Simulation summary

Q: What does TPSS give for Zr3ScIn2Al2 in No. 107?
A: The density of states within about 0.4 eV of the Fermi level is 0.751 states/eV per atom.

Task: estimate the LDA result for cubic lanthanum ferrite in No. 221.
Answer: density of states within about 0.4 eV of the Fermi level 0.557 states/eV per atom, spin polarisation near the Fermi level -64.26 % and largest spin moment on one atom 2.466 μB
Experiment gives LaFeO3 (orthorhombic perovskite, Pnma) an ordered moment of 4.6 μB (for Fe).